Simulation summary

| crystal | symmetry | theory | result | measured |
|---|---|---|---|---|
| CoNi3 | Cmmm | DFT-r2SCAN | magnetization 1.12 T; spin polarization of the density of states at the Fermi level -72 % | CoNi3 (alloy, Fm-3m): saturation moment per atom = 0.9625 μB (magnetic induction) |
| Ni2Rh3Cu | C2/c | DFT-r2SCAN | magnetization 0.62 T; spin polarization of the density of states at the Fermi level -35 % | - |
| ordered Hf1.5Zr1.5Co2 | Amm2 | DFT-r2SCAN | magnetization 0.018 T; spin polarization of the density of states at the Fermi level 5 % | - |
| GdRuB2 | Pnma | DFT-r2SCAN | magnetization 1.53 T; spin polarization of the density of states at the Fermi level 15 % | - |
| Rb3NaPa3Se8 | R-3m | r2SCAN+rVV10 | magnetization 0.071 T | - |
| Co3Ni | Pmmn | DFT-r2SCAN | magnetization 1.65 T; spin polarization of the density of states at the Fermi level -51 % | - |
| Rb2Pu3IrO12 | C2 | DFT-r2SCAN | magnetization 0.19 T; spin polarization of the density of states at the Fermi level 100 % | - |
| Rh3B | Cmcm | DFT-r2SCAN | magnetization 0.30 T; spin polarization of the density of states at the Fermi level 4 % | - |
| Ti12NbSn3 | Pmmm | DFT-r2SCAN | magnetization 0.22 T; spin polarization of the density of states at the Fermi level 20 % | - |
| CeAm2P3 | Immm | r2SCAN+rVV10 | magnetization 1.05 T; spin polarization of the density of states at the Fermi level 100 % | - |
| Rb2Cu3RhF12 | R-3m | DFT-r2SCAN | magnetization 0.077 T; spin polarization of the density of states at the Fermi level -6 % | - |
| U3TaC4 | P2/c | DFT-r2SCAN | magnetization 0.26 T | - |